{"formula": "Cu₂MgGeSe₄", "sg": "I-42m", "xc": "r²SCAN + spin-orbit coupling", "remark": "The undoped crystal's own electrons and holes change the coefficient by 10 μV/K or more up to 10¹⁸ per cm³ at 600 K and up to 10¹⁹ at 900 K, and the second set's often at heavier doping and lower temperature too. Those values, of which some even have their sign reversed, hang on the gap, and on giving electrons and holes the same relaxation time. r2SCAN usually makes a gap too narrow. HSE06 gives these bands a gap of 1.15 eV", "undoped Seebeck coefficient with scattering by density of states (300 K) [μV/K]": -704, "undoped Seebeck coefficient with scattering by density of states (600 K) [μV/K]": -336, "undoped Seebeck coefficient with scattering by density of states (900 K) [μV/K]": -216}
{"formula": "YGa", "sg": "Cmcm", "expt.": "volume = 23.79 Å³/atom (diffraction)", "xc": "r²SCAN+D4", "volume [Å³ per atom]": 23.7}
{"formula": "Ti₂TaRh₅", "sg": "Pbam", "xc": "DFT-r2SCAN", "formation energy [eV per atom]": -0.74}
{"formula": "C₄H₅N₃O₂", "sg": "P1", "case": "-1.5% uniaxial strain along [100]", "xc": "r²SCAN+D3(BJ)", "computed band gap [eV]": 2.46}
{"formula": "KLiPbSe₂", "sg": "C2/m", "xc": "r²SCAN+rVV10", "hole density of states mass [m_e]": 4.5, "effective density of valence states at 300 K [per cm³]": 2.4e+20, "distance to the next valence band [eV]": 0.07}
{"formula": "Li3CuCl4", "sg": "R3m", "case": "(11-20) surface, 5.7 Å film", "xc": "HLE16", "surface electron affinity [eV]": 2.80}
{"formula": "SrMg₂As₂O₈", "sg": "R-3", "xc": "PBEsol+D3(BJ)", "mean electron effective mass [electron masses]": 0.40}
{"formula": "tetragonal LaPt₂Ge₂", "xc": "DFT-r2SCAN", "resistivity times mean free path along worst axis [×10⁻¹⁶ Ω m²]": 56.9}
{"formula": "Y₄VP₂Se", "sg": "P2/m", "xc": "BEEF-vdW", "formation energy [eV per atom]": -0.99}
{"formula": "CmIrH6", "sg": "R-3m", "xc": "DFT-r2SCAN", "energy above hull [meV/atom]": 0.0, "cohesive energy [eV/atom]": 3.62, "density [g/cm³]": 10.54, "net moment [μB per formula unit]": 0.00, "formation energy with spin-orbit coupling [eV/atom]": -0.493}
{"formula": "ScZrGe2", "sg": "P2/c", "xc": "DFT-r2SCAN", "mean interband ε2 from 800 to 2500 nm": 31}
{"formula": "SrPtP", "sg": "Pmc21", "xc": "DFT-r2SCAN", "energy above hull [meV/atom]": 18, "cohesive energy [eV/atom]": 4.86, "density [g/cm³]": 7.97, "formation energy with spin-orbit coupling [eV/atom]": -1.224}
{"formula": "InGa₇N₈", "sg": "Cm", "case": "vanadium on the gallium site, site 4b at 0.25 0.25 0.5", "xc": "r²SCAN with HSE06 band edges", "remark": "further charges may be stable", "emission width at 300 K (electron capture at charge +2) [eV]": 0.51}
{"formula": "BaAuSi", "sg": "P-6m2", "xc": "DFT-r2SCAN", "shear modulus [GPa]": 26, "Young's modulus [GPa]": 67}
{"formula": "15R-SiC", "case": "+0.8% uniaxial strain along [11-20]", "expt.": "unstrained SiC (15R, R3m): highest zone-centre phonon = 965 cm⁻¹ (Raman)", "xc": "DFT-r2SCAN", "remark": "without LO-TO splitting", "highest zone-center phonon frequency [cm⁻¹]": 942}
{"formula": "Sr₂Ag₆In", "sg": "P-3m1", "xc": "PET-MAD-S 1.6 (machine-learned potential)", "volume [Å³ per atom]": 23.2}